MgZn2O3 [I-4m2], under biaxial strain of +2% in the (110) plane, other dimensions fixed | DFT (PBEsol) (remark: doubtful) | orientationally averaged electronic relative permittivity ε_r,∞: 4.321 | orientationally averaged refractive index in the long-wavelength limit: 2.079
Ga2AlBP4 [R3m], -2.25% biaxial strain in the (11-20) plane | DFT (PBEsol) (remark: doubtful) | orientationally averaged electronic relative permittivity ε_r,∞: 10.17 | orientationally averaged refractive index in the long-wavelength limit: 3.189
γ-TeO2 [P212121] | AM05 | orientationally averaged electronic relative permittivity ε_r,∞: 4.894 | orientationally averaged refractive index in the long-wavelength limit: 2.212; vs observed: TeO2 (alpha, tetragonal paratellurite, P41212): electronic permittivity = 5.38 (single crystal, along c, 300 K, FT-IR reflectance); TeO2 (phase not stated): refractive index = 2.26 (at 633 nm, circularly polarised light)
ordered Sc0.5Ga0.25Al0.25N [P4/mmm] | DFT (PBEsol) (remark: doubtful) | orientationally averaged electronic relative permittivity ε_r,∞: 11.63 | orientationally averaged refractive index in the long-wavelength limit: 3.410
LuYO3 [P21/m] | N12 | orientationally averaged electronic relative permittivity ε_r,∞: 3.617 | orientationally averaged refractive index in the long-wavelength limit: 1.902
LuBiO4 [C2/c] | DFT (PBEsol) (remark: doubtful) | orientationally averaged electronic relative permittivity ε_r,∞: 7.374 | orientationally averaged refractive index in the long-wavelength limit: 2.716
Hg2Be5S7 [I-4m2] | r2SCAN meta-GGA (remark: doubtful) | orientationally averaged electronic relative permittivity ε_r,∞: 6.257 | orientationally averaged refractive index in the long-wavelength limit: 2.502
ordered Cs1.5Rb0.5AuP [Pm], +1.5% (001) biaxial strain | DFT (PBEsol) (remark: doubtful) | orientationally averaged electronic relative permittivity ε_r,∞: 7.305 | orientationally averaged refractive index in the long-wavelength limit: 2.703